Calculated properties

| Compound | Space group | System | experiment | Method | Remark | Result |
|---|---|---|---|---|---|---|
| monoclinic Al1 F6 In1 Sn1 | Cm | - | - | r2SCAN+rVV10 | - | elastic constant C46 -1.6 GPa |
| cubic As12 Co4 Sr1 | Im-3 | - | - | r2SCAN meta-GGA | - | net magnetization 0.12 μB/atom |
| Sc2Te3 | Fddd | (001) surface, ending in ScTe2 over Sc2Te2 | - | r2SCAN+rVV10 | - | perpendicular relaxation of the outermost scandium atoms away from the slab's central plane -0.39 Å; perpendicular relaxation of the outermost tellurium atoms away from the slab's central plane 0.10 Å |
| orthorhombic Cs2 Cu1 Li1 Te2 | Pccm | - | - | HSE06+D3 | - | net magnetization 0.00 μB/atom |
| hexagonal GeSb2Te4 | - | - | - | r2SCAN+rVV10 | - | EFG tensor eigenvalue Vzz for Ge 0.54 ×10²¹ V/m²; Ge quadrupolar asymmetry parameter ηQ 0.00; Ge quadrupolar coupling magnitude 2.55 MHz; highest Ge NQR frequency 0.425 MHz |
| zinc-blende ZnO | - | -2.4% uniaxial strain along [001] | unstrained ZnO (P63mc): volume = 11.90 Å³/atom (293 K, diffraction) | PET-OMAD-S (machine-learned potential) | - | volume per atom 11.8 Å^3/atom |
| La4GaTeSe2 | P2/m | - | - | r2SCAN+rVV10 | - | Se-4p N(EF) per eV per Se atom 0.071 |
| Ca3Zn4Ga2 | C2/m | - | - | r2SCAN meta-GGA | - | absorption cross section per unit volume of a small sphere in water from 400 to 700 nm 32 μm²/μm³; absorption cross section per unit volume of a small sphere in water from 700 to 1350 nm 3.9 μm²/μm³ |
| MgZnPt3Si | R3m | - | - | DFT (PBEsol) | - | ρ 12.52 g cm⁻³; mean nearest-neighbour distance 2.531 Å; average distance between Mg and its 16 nearest neighbours 3.034 Å; average distance between Zn and its 16 nearest neighbours 3.033 Å |
| trigonal Ga4 P3 Sb1 | P3m1 | - | - | HSE06 hybrid DFT | - | volume per atom 22.3 Å^3/atom |
| monoclinic Ca2 Cu1 P1 | P21/m | - | - | r2SCAN shifted to the HSE06 gap | - | theoretical energy difference ΔE (absorption onset minus band gap) 0.43 eV; photon energy hν at the 10 per micron onset of direct absorption 1.35 eV; coefficient of direct absorption for 589 nm light 43 per μm; ideal PCE at 0.5 μm absorber thickness (direct transitions only) 1.1 % |
| Sr0.125Ca0.875SnO3 | Pnma | randomly substituted solid solution | - | r2SCAN meta-GGA | - | volume per atom 12.5 Å^3/atom |
| Cs4CaCd3Br12 | Im-3m | - | - | HSE06 hybrid DFT | - | theoretical band-gap energy 2.92 eV |
| orthorhombic Cs1 S5 Sc1 U1 | Cmcm | - | - | r2SCAN+rVV10 | - | n(S 3p) per atom summed over filled states 4.5; occupied S 3p band centre relative to the VBM -3.11 eV |
| CaAg3Ga2 | Cmmm | - | - | r2SCAN meta-GGA | - | Ga quadrupolar coupling magnitude 13.0 MHz; highest Ga NQR frequency 6.53 MHz |
| rhombohedral F6 Pb1 Sr1 | R-3m | - | - | LDA+U | - | lowest zone-centre optic mode frequency (negative when imaginary) -113.4 cm-1 |
| tetragonal Al2 Be1 N4 Si1 | I-42m | Li replacing Be (Li_Be) | - | r2SCAN with HSE06 band edges | further charges may be stable | acceptor ionization energy (0/1-) 1.33 eV; (0/1-) CTL below the CBM 3.36 eV |
| tetragonal Ag1 Ba1 Ge2 Zn1 | I-4m2 | - | - | DFT (PBEsol) | without LO-TO splitting | highest Γ-point phonon frequency 198 cm-1 |
| rhombohedral Cu1 La1 Rh1 Zn1 | R3m | - | - | DFT (PBEsol) | - | lowest zone-centre optic mode frequency (negative when imaginary) 74.28 cm-1 |
| tetragonal Hf2 Ir3 Ni1 Si4 | P-4m2 | - | - | r2SCAN meta-GGA | - | mean Bader charge on hafnium atoms 1.82 e; mean Bader charge on nickel atoms -0.30 e; mean Bader charge on iridium atoms -2.47 e; mean Bader charge on silicon atoms 1.02 e |
| tetragonal La1 Ni1 Rh1 Si2 | I-4m2 | - | - | r2SCAN meta-GGA | - | magnetisation μ0M 0.13 T; electron spin polarisation at εF 6 % |
| rhombohedral C1 Ca1 N2 | R-3m | O replacing N (O_N) | - | r2SCAN with HSE06 band edges | further charges may be stable | number of unpaired electrons in the +1 charge state 0.00; number of unpaired electrons in the 0 charge state 1; number of unpaired electrons in the -1 charge state 0.00 |
| monoclinic Ag2 Ge1 S3 | Cc | -1.5% biaxial strain in the (001) plane | unstrained Ag2 Ge1 S3 (orthorhombic, Cmc21): density = 4.828 g/cm³ (calculated from lattice parameters, X-ray) | DFT (PBEsol) | - | lattice constant a 6.601 Å; lattice parameter b 11.92 Å; c 6.751 Å; ρ 5.010 g cm⁻³; mean nearest-neighbour distance 2.297 Å; shortest Ag–neighbor distance in the first coordination shell 2.443 Å |
| tetragonal Ga2Te5 (100) with a hexagonal NiSb (0001) overlayer, fit 2 | - | - | - | r2SCAN+rVV10 with HSE06 band edges | this method failed a lab check: a barrier's change between two metals on one substrate | Schottky barrier Φn 1.08 eV; Schottky barrier Φp 0.413 eV |
| monoclinic Ag1 F6 Ta1 | C2/m | - | - | r2SCAN with spin–orbit coupling | - | spin splitting ΔEVB 0.00 meV; valence-band spin-splitting strength αv 0.00 eV Å; CB spin splitting 0.00 meV; spin-splitting parameter α of the conduction band 0.00 eV Å |
| monoclinic Au4 Mg3 Zn7 | C2/m | - | - | r2SCAN meta-GGA | - | Au-5d N(EF) per eV per Au atom 0.036; Zn-3d N(EF) per eV per Zn atom 0.005 |
| Ca2CuZn3Al4 | P-4m2 | - | - | r2SCAN meta-GGA | - | Ca-3d N(EF) per eV per Ca atom 0.39; Cu-3d N(EF) per eV per Cu atom 0.11; Zn-3d N(EF) per eV per Zn atom 0.012; Al-3p N(EF) per eV per Al atom 0.46 |
| monoclinic O13 Se5 Sm2 | P21/c | - | - | r2SCAN+rVV10 | - | volume per atom 14.9 Å^3/atom |
| orthorhombic RuP2 (010)/cubic Si (100) heterostructure, fit 3 | - | - | - | r2SCAN+rVV10 with HSE06 band edges | - | valence band offset of RuP2 with respect to Si -0.834 eV; conduction band offset of RuP2 with respect to Si -0.904 eV |
| double perovskite Ba2InNbO6 | - | - | - | r2SCAN+rVV10 | - | heat of formation -2.98 eV/atom |
| tetragonal Al3 B1 P4 | P-4m2 | - | - | HSE06 hybrid DFT | - | theoretical Eg^dir 1.746 eV |
| tetragonal Ir1 Rh1 | I41/amd | - | - | r2SCAN meta-GGA | - | Bader volume averaged over Rh sites 13.0 Å3; Bader volume averaged over Ir sites 14.9 Å3 |